Simulation summary

| formula | space group | system | theory | remark | result | lab value |
|---|---|---|---|---|---|---|
| rock-salt PbSe | Fm-3m | - | PBEsol | - | mean linear thermal expansion coefficient at 300 K 19.71 10⁻⁶/K; mean Grüneisen parameter at 300 K 2.213; heat capacity at constant pressure at 300 K 51.08 J/(mol K); entropy at 298.15 K 101.58 J/(mol K) | linear thermal expansion coefficient = 19.4 10⁻⁶/K (295 K), Grüneisen parameter = 2 (powder, 298 K, thermodynamic), heat capacity = 50.2 J/(mol K), standard entropy = 102.5 J/(mol K) (298.15 K, evaluated compilation) |
| 3R-AgAlO2 | - | - | r2SCAN | - | mean linear thermal expansion coefficient at 300 K 6.730 10⁻⁶/K; mean Grüneisen parameter at 300 K 1.274; heat capacity at constant pressure at 300 K 73.32 J/(mol K); entropy at 298.15 K 69.84 J/(mol K) | - |
| BaSrW2O8 | No. 82 | - | PET-OMAD-S (machine-learned potential) | - | mean linear thermal expansion coefficient at 300 K 12.72 10⁻⁶/K; mean Grüneisen parameter at 300 K 1.169; heat capacity at constant pressure at 300 K 236.3 J/(mol K); entropy at 298.15 K 303.6 J/(mol K) | - |
| calcite-type ScBO3 | - | - | PBEsol | - | mean linear thermal expansion coefficient at 300 K 4.668 10⁻⁶/K; mean Grüneisen parameter at 300 K 0.876; heat capacity at constant pressure at 300 K 80.00 J/(mol K); entropy at 298.15 K 69.30 J/(mol K) | linear thermal expansion coefficient = 9.72 10⁻⁶/K (calcite type, along c, 298 K) |
| GaP | - | - | r2SCAN | - | mean linear thermal expansion coefficient at 300 K 4.929 10⁻⁶/K; mean Grüneisen parameter at 300 K 0.735; heat capacity at constant pressure at 300 K 43.50 J/(mol K); entropy at 298.15 K 50.88 J/(mol K) | linear thermal expansion coefficient = 4.65 10⁻⁶/K (300 K), Grüneisen parameter = 0.76 (high-temperature value, thermal expansion), heat capacity = 44.2 J/(mol K) (300 K), standard entropy = 12.4 cal/(mol K) (298 K) |
| Y3InN | Pm-3m | - | PBEsol | - | mean linear thermal expansion coefficient at 300 K 8.519 10⁻⁶/K; mean Grüneisen parameter at 300 K 1.353; heat capacity at constant pressure at 300 K 116.80 J/(mol K); entropy at 298.15 K 162.75 J/(mol K) | - |
| TaCr | No. 221 | - | PBEsol | - | mean linear thermal expansion coefficient at 300 K 6.287 10⁻⁶/K; mean Grüneisen parameter at 300 K 1.634; heat capacity at constant pressure at 300 K 47.96 J/(mol K); entropy at 298.15 K 60.78 J/(mol K) | - |
| NaCl-type SnSe | - | - | LDA | - | mean linear thermal expansion coefficient at 300 K 17.82 10⁻⁶/K; mean Grüneisen parameter at 300 K 2.171; heat capacity at constant pressure at 300 K 50.62 J/(mol K); entropy at 298.15 K 91.60 J/(mol K) | SnSe (Pnma): standard entropy = 86.2 J/(mol K) (298 K); SnSe (orthorhombic, Pnma): heat capacity = 12.7 cal/(mol K) (300 K) |
| RuPdAl2 | No. 123 | - | r2SCAN | - | mean linear thermal expansion coefficient at 300 K 8.661 10⁻⁶/K; mean Grüneisen parameter at 300 K 1.916; heat capacity at constant pressure at 300 K 90.96 J/(mol K); entropy at 298.15 K 101.36 J/(mol K) | - |
| ilmenite-type MgGeO3 | No. 148 | - | PBEsol | - | mean linear thermal expansion coefficient at 300 K 7.490 10⁻⁶/K; thermal expansion coefficient across the c axis at 300 K 6.679 10⁻⁶/K; thermal expansion coefficient along the c axis at 300 K 9.113 10⁻⁶/K; mean Grüneisen parameter at 300 K 1.300; heat capacity at constant pressure at 300 K 90.30 J/(mol K); entropy at 298.15 K 71.20 J/(mol K) | linear thermal expansion coefficient = 7.77 10⁻⁶/K (333 K, X-ray powder diffraction), linear thermal expansion coefficient = 6.84 10⁻⁶/K (in the basal plane, 315 K, X-ray powder diffraction); MgGeO3 (phase not stated): standard entropy = 70.5 J/(mol K) (298 K) |
| CuGaO2 | No. 12 | - | PET-OMAD-S (machine-learned potential) | - | mean linear thermal expansion coefficient at 300 K 7.215 10⁻⁶/K; mean Grüneisen parameter at 300 K 1.117; heat capacity at constant pressure at 300 K 78.68 J/(mol K); entropy at 298.15 K 88.04 J/(mol K) | CuGaO2 (R-3m): standard entropy = 83.3 J/(mol K) (298 K) |
| α-cristobalite-like CO2 | No. 92 | - | PET-OMAD-S (machine-learned potential) | - | mean linear thermal expansion coefficient at 300 K 7.007 10⁻⁶/K; mean Grüneisen parameter at 300 K 1.078; heat capacity at constant pressure at 300 K 35.25 J/(mol K); entropy at 298.15 K 23.400 J/(mol K) | - |
| wurtzite AlN | P63mc | - | r2SCAN | - | mean linear thermal expansion coefficient at 300 K 2.860 10⁻⁶/K; mean Grüneisen parameter at 300 K 0.767; heat capacity at constant pressure at 300 K 29.74 J/(mol K); entropy at 298.15 K 19.668 J/(mol K) | linear thermal expansion coefficient = 4.2 10⁻⁶/K (hexagonal), heat capacity = 30.4 J/(mol K), standard entropy = 20.17 J/(mol K) (298.15 K) |
| YSi | No. 11 | - | PBEsol | - | mean linear thermal expansion coefficient at 300 K 8.695 10⁻⁶/K; mean Grüneisen parameter at 300 K 1.375; heat capacity at constant pressure at 300 K 46.66 J/(mol K); entropy at 298.15 K 55.82 J/(mol K) | - |
| CuBS2 | No. 122 | - | PBEsol | - | mean linear thermal expansion coefficient at 300 K 7.057 10⁻⁶/K; mean Grüneisen parameter at 300 K 1.151; heat capacity at constant pressure at 300 K 78.28 J/(mol K); entropy at 298.15 K 81.12 J/(mol K) | - |
| B2 CoGa | - | under 6 GPa | PET-OMAD-S (machine-learned potential) | - | mean linear thermal expansion coefficient at 300 K 11.11 10⁻⁶/K; mean Grüneisen parameter at 300 K 2.046; heat capacity at constant pressure at 300 K 46.82 J/(mol K); entropy at 298.15 K 55.38 J/(mol K) | - |
| half-Heusler TiIrSb | - | - | r2SCAN | - | mean linear thermal expansion coefficient at 300 K 6.376 10⁻⁶/K; mean Grüneisen parameter at 300 K 1.654; heat capacity at constant pressure at 300 K 70.38 J/(mol K); entropy at 298.15 K 93.27 J/(mol K) | - |
| InGaTe5 | I-4 | - | PBEsol | - | mean linear thermal expansion coefficient at 300 K 12.29 10⁻⁶/K; thermal expansion coefficient across the c axis at 300 K 11.29 10⁻⁶/K; thermal expansion coefficient along the c axis at 300 K 14.30 10⁻⁶/K; mean Grüneisen parameter at 300 K 0.602; heat capacity at constant pressure at 300 K 171.29 J/(mol K); entropy at 298.15 K 324.59 J/(mol K) | - |
| AlB2-type YB2 | P6/mmm | - | PET-OMAD-S (machine-learned potential) | - | mean linear thermal expansion coefficient at 300 K 7.409 10⁻⁶/K; mean Grüneisen parameter at 300 K 1.351; heat capacity at constant pressure at 300 K 54.57 J/(mol K); entropy at 298.15 K 45.84 J/(mol K) | linear thermal expansion coefficient = 9.4 10⁻⁶/K (in the basal plane, 300 to 900 K) |
| tetragonal zircon BiVO4 | - | - | r2SCAN | - | mean linear thermal expansion coefficient at 300 K 8.364 10⁻⁶/K; thermal expansion coefficient across the c axis at 300 K 5.775 10⁻⁶/K; thermal expansion coefficient along the c axis at 300 K 13.54 10⁻⁶/K; mean Grüneisen parameter at 300 K 1.375; heat capacity at constant pressure at 300 K 116.70 J/(mol K); entropy at 298.15 K 143.10 J/(mol K) | BiVO4 (monoclinic, C2/c): linear thermal expansion coefficient = 4.664 10⁻⁶/K (ceramic, 298 to 508 K, dilatometry) |
| Sc4SbAs3 | No. 221 | - | PET-OMAD-S (machine-learned potential) | doubtful: differences from other cells or methods may come from unequal k-meshes, smearings or other settings | mean linear thermal expansion coefficient at 300 K 9.880 10⁻⁶/K; mean Grüneisen parameter at 300 K 1.288; heat capacity at constant pressure at 300 K 189.52 J/(mol K); entropy at 298.15 K 256.64 J/(mol K) | - |
| chalcopyrite MgGeP2 | - | - | PBEsol | - | mean linear thermal expansion coefficient at 300 K 3.011 10⁻⁶/K; mean Grüneisen parameter at 300 K 0.374; heat capacity at constant pressure at 300 K 87.32 J/(mol K); entropy at 298.15 K 105.44 J/(mol K) | - |
| CoPt3Si8 | No. 221 | - | PBEsol | - | mean linear thermal expansion coefficient at 300 K 7.950 10⁻⁶/K; mean Grüneisen parameter at 300 K 1.723; heat capacity at constant pressure at 300 K 265.7 J/(mol K); entropy at 298.15 K 296.5 J/(mol K) | - |
| half-Heusler YPtSb | - | - | PET-OMAD-S (machine-learned potential) | - | mean linear thermal expansion coefficient at 300 K 9.215 10⁻⁶/K; mean Grüneisen parameter at 300 K 1.704; heat capacity at constant pressure at 300 K 73.17 J/(mol K); entropy at 298.15 K 116.34 J/(mol K) | - |